First-principles data

- MgPt5Te (space group P4/mmm): DFT (r2SCAN) states at the Fermi level 0.18 per eV per atom
- tetragonal Bi2O2Se (space group I4/mmm), +0.75% uniaxial strain parallel to [100]: hybrid DFT (HSE06) volume 18.4 Å³ per atom [lab value: unstrained Bi2O2Se (I4/mmm): volume 18.49 Å³/atom (diffraction)]
- orthorhombic Lu2BaO4 (space group Pnma), native Lu interstitial (Lu_{i}): hybrid DFT (HSE06) emission width at 300 K (hole capture at charge +2) 0.42 eV
- MgRhGe (space group Pnma): DFT (r2SCAN) bulk modulus 125 GPa
- tetragonal SnAl2La5 (space group I4/mcm), neutral Al-on-Sn antisite (AlSn), 32 atoms/cell: BEEF-vdW density of states within about 0.4 eV of the Fermi level 1.216 states/eV per atom
- trigonal Os2NaRb3O8 (space group P-3m1): hybrid DFT (HSE06) sizes of the largest moments within atomic spheres (Os) 0.69 μB, sizes of the largest moments within atomic spheres (O) 0.18 μB
- tetragonal Pt4Fe2MoCu (space group P4/mmm), +0.75% (001) biaxial strain: DFT (r2SCAN) net moment 0.93 μB per atom
- melilite-type Be2La2GeO7: DFT (r2SCAN) isochoric specific heat at 298 K 0.441 J/(g K)
- Ga2AlN3 (space group Imm2), (100) surface, ending in Ga2AlN3 over Ga2AlN3, from the bulk band edges: hybrid DFT (HSE06) surface electron affinity 2.84 eV
- orthorhombic MoNbTi2Si4 (space group Pmmm): hybrid DFT (HSE06) calculated band gap 0.00 eV
- monoclinic As2Se2S (space group C2/m): HSE06 + SOC undoped Seebeck coefficient (600 K) -510 μV/K, undoped Seebeck coefficient (900 K) -379 μV/K
- La2Pt4AlSi3 (space group C222), neutral Al interstitial, 30-atom cell: DFT (r2SCAN) largest shift of a host atom 0.932 Å
- monoclinic YHoCs2Se4 (space group P2/m): r²SCAN+rVV10 electron mass (at 4° from the normal to the ab plane) 0.57 m_e, electron mass (across that direction) 0.44 m_e
- tetragonal Ga4ZnPt3Ca2 (space group P-4m2): DFT (r2SCAN) colour CIELAB (L*) 86, colour CIELAB (a*) -1, colour CIELAB (b*) 9, colour CIELAB (C*) 9
- orthorhombic Sc2TeS2 (space group Immm): r²SCAN+rVV10 (remark: no self-trapped carrier was found) hole self-trapping energy 0.00 eV
- NaTl (space group Fd-3m), (111) surface: DFT (r2SCAN) surface energy 0.31 J/m²
- VFe4AlSi2 (space group R-3m), (11-20) surface, ending in VFe4AlSi2 over VFe4AlSi2, from the bulk band edges: DFT (r2SCAN) surface ionization energy 4.79 eV
- orthorhombic Sn5Nb6 (space group Immm): DFT (r2SCAN) energy of formation -0.18 eV per atom
- BeInAlSe4 (space group I-4): hybrid DFT (HSE06) calculated least direct gap 2.61 eV, calculated band gap with spin-orbit coupling 2.47 eV, calculated least direct gap with spin-orbit coupling 2.47 eV
- triclinic SrMgNiP2O8 (space group P-1): hybrid DFT (HSE06) calculated band gap 5.40 eV
- trigonal Ga2Pt2LuSr (space group P-3m1): MACE-MPA-0 (machine-learned potential) (remark: without LO-TO splitting) top optical phonon 174 cm⁻¹
- C3H9BF3P (space group P21/m): hybrid DFT (HSE06) calculated band gap 7.75 eV
- tetragonal LiPd2Pt (space group P4/mmm): hybrid DFT (HSE06) volume 14.3 Å³ per atom
- amorphous Ga2O3, interstitial Cu, mean over sites: hybrid DFT (HSE06) (remark: this method failed its lab check; a learned potential made the glass) transition level above valence band (+2/+1) 2.06 eV, transition level below conduction band (+2/+1) 1.69 eV
- Ge2Sn (space group I-4m2): MVS calculated smallest direct gap 0.653 eV
- monoclinic V3TiO9 (space group Cc): r²SCAN+U bulk modulus 41 GPa
- cubic AlP(100)/tetragonal ZnSnP2(100) heterojunction, lattice match 3: r²SCAN+rVV10 with HSE06 band edges (remark: not checked against measurements) valence offset (film less substrate) -0.80 eV, conduction offset (film less substrate) -0.25 eV
- tetragonal Ni5CaGe3 (space group P4/mbm): DFT (r2SCAN) states at the Fermi level per eV per atom of its element (Ca 3d) 0.20, states at the Fermi level per eV per atom of its element (Ni 3d) 0.50, states at the Fermi level per eV per atom of its element (Ge 4s) 0.018, states at the Fermi level per eV per atom of its element (Ge 4p) 0.24
- triclinic C8H19N2O2PS2 (space group P-1): r²SCAN+rVV10 field gradient Vzz (P) -4.77 ×10²¹ V/m², field gradient's asymmetry (P) 0.14
- trigonal GaBNP (space group P3m1): DFT (r2SCAN) lattice constant a 3.188 Å, lattice constant c 5.357 Å
- orthorhombic RhScY (space group Pnma): DFT (r2SCAN) interband ε2 (0.5 eV) 56, interband ε2 (0.75 eV) 36, interband ε2 (1 eV) 28, interband ε2 (1.25 eV) 27, interband ε2 (1.5 eV) 25, interband ε2 (2 eV) 16
- orthorhombic Sn2Ba3O7 (space group Cmmm): r²SCAN+rVV10 energy above hull 81 meV/atom, cohesive energy 5.36 eV/atom, density 6.86 g/cm³, formation energy with spin-orbit coupling -2.557 eV/atom